First-principles data

CaScAu2Ga2 [P-3m1, no. 164] by r2SCAN -> shear elastic modulus 43.9 GPa, Young's modulus E 111 GPa, Poisson's ratio σ 0.26, density 8.48 g/cm3, bulk modulus −V(∂P/∂V) 71.2 GPa, universal elastic anisotropy index 0.87
Pt2PdSi [Cmcm, no. 63] by r2SCAN -> shear elastic modulus 41 GPa, Young's modulus E 117 GPa
TaNb2C2 [R-3m, no. 166] by r2SCAN -> shear elastic modulus 147 GPa, Young's modulus E 373 GPa
Ba2MgMoO6 [Fm-3m, no. 225] by r2SCAN -> shear elastic modulus 81.9 GPa, Young's modulus E 204 GPa
Bi2O3 [Pbca, no. 61] by r2SCAN+rVV10 -> shear elastic modulus 26 GPa, Young's modulus E 63 GPa [observed: Bi2O3 (β (tetragonal)): Young's modulus = 90 GPa (490 nm film on fused quartz, (021) oriented, nanoindentation)]
Zn(IO3)2·2H2O [P-1, no. 2] by r2SCAN+rVV10 -> shear elastic modulus 22.4 GPa, Young's modulus E 55.8 GPa, Poisson's ratio σ 0.25, density 4.45 g/cm3, bulk modulus −V(∂P/∂V) 34.2 GPa, universal elastic anisotropy index 1.2 [observed: Zn(IO3)2(H2O)2 (phase not stated): density = 4.223 g/cm³ (298 K)]
Hf9C8O2 [R-3m, no. 166] by r2SCAN+rVV10 -> shear elastic modulus 161 GPa, Young's modulus E 391 GPa
Fe5Co3 [Im-3m, no. 229] by r2SCAN -> shear elastic modulus 122 GPa, Young's modulus E 306 GPa, Poisson's ratio σ 0.25, density 8.30 g/cm3, bulk modulus −V(∂P/∂V) 206 GPa, universal elastic anisotropy index 0.37
Zr5NbC6 [C2/m, no. 12] by r2SCAN -> shear elastic modulus 185 GPa, Young's modulus E 444 GPa
Lu2MoO6 [I-42m] by r2SCAN -> shear elastic modulus 48.4 GPa, Young's modulus E 130 GPa, Poisson's ratio σ 0.35, density 7.42 g/cm3, bulk modulus −V(∂P/∂V) 143 GPa, universal elastic anisotropy index 1.0
YFe2GeSi [I4mm, no. 107] by r2SCAN -> shear elastic modulus 66.6 GPa, Young's modulus E 169 GPa, Poisson's ratio σ 0.27, density 6.20 g/cm3, bulk modulus −V(∂P/∂V) 120 GPa, universal elastic anisotropy index 0.33
La4GeAs2Te [P2/m] by r2SCAN+rVV10 -> shear elastic modulus 37.8 GPa, Young's modulus E 95.0 GPa, Poisson's ratio σ 0.26, density 6.11 g/cm3, bulk modulus −V(∂P/∂V) 65.3 GPa, universal elastic anisotropy index 1.3
MoNCl3 [P-1, no. 2] by r2SCAN+rVV10 -> shear elastic modulus 7.5 GPa, Young's modulus E 19.2 GPa, Poisson's ratio σ 0.28, density 2.93 g/cm3, bulk modulus −V(∂P/∂V) 13.6 GPa, universal elastic anisotropy index 2.1 [observed: density = 2.93 g/cm³ (X-ray density)]
AuTeI [P2_1/c, no. 14] by r2SCAN+rVV10 -> shear elastic modulus 8.5 GPa, Young's modulus E 22.4 GPa, Poisson's ratio σ 0.31, density 7.62 g/cm3, bulk modulus −V(∂P/∂V) 16.5 GPa, universal elastic anisotropy index 3.0
LiMn2IrPt2 [P4/mmm, no. 123] by r2SCAN -> shear elastic modulus 75 GPa, Young's modulus E 189 GPa
CaNi4Cu8 [I4/mmm, no. 139] by r2SCAN -> shear elastic modulus 58.2 GPa, Young's modulus E 154 GPa, Poisson's ratio σ 0.32, density 8.00 g/cm3, bulk modulus −V(∂P/∂V) 141 GPa, universal elastic anisotropy index 0.60
Y2(SeO3)3 [P6_3/m, no. 176] by r2SCAN -> shear elastic modulus 6.0 GPa, Young's modulus E 15.5 GPa, Poisson's ratio σ 0.28, density 3.57 g/cm3, bulk modulus −V(∂P/∂V) 10.4 GPa, universal elastic anisotropy index 3.4
C11H21NO4 [P2_1, no. 4] by r2SCAN+rVV10 -> shear elastic modulus 7.4 GPa, Young's modulus E 18.6 GPa, Poisson's ratio σ 0.26, density 1.35 g/cm3, bulk modulus −V(∂P/∂V) 12.7 GPa, universal elastic anisotropy index 0.73
YRh8P2 [C2/m] by r2SCAN -> shear elastic modulus 88.0 GPa, Young's modulus E 233 GPa, Poisson's ratio σ 0.32, density 9.96 g/cm3, bulk modulus −V(∂P/∂V) 218 GPa, universal elastic anisotropy index 0.57
Sc5MgIn3 [P63/mcm] by r2SCAN -> shear elastic modulus 46 GPa, Young's modulus E 113 GPa
Mn7SbO8(AsO4) [Imma, no. 74] by r2SCAN+U -> shear elastic modulus 48 GPa, Young's modulus E 129 GPa
Ca3Te2S [P-3m1, no. 164] by r2SCAN+rVV10 -> shear elastic modulus 31.3 GPa, Young's modulus E 76.9 GPa, Poisson's ratio σ 0.23, density 3.93 g/cm3, bulk modulus −V(∂P/∂V) 47.3 GPa, universal elastic anisotropy index 0.40
Sr2MgP2 [Ibam] by r2SCAN+rVV10 -> shear elastic modulus 25.7 GPa, Young's modulus E 65.9 GPa, Poisson's ratio σ 0.28, density 3.30 g/cm3, bulk modulus −V(∂P/∂V) 50.1 GPa, universal elastic anisotropy index 0.90
WC-type NbN by r2SCAN -> shear elastic modulus 225 GPa, Young's modulus E 551 GPa [observed: NbN (hexagonal epsilon-NbN, P63/mmc): shear modulus = 200.5 GPa (ceramic, 300 K, ultrasonic interferometry); NbN (hexagonal): Young's modulus = 480 GPa]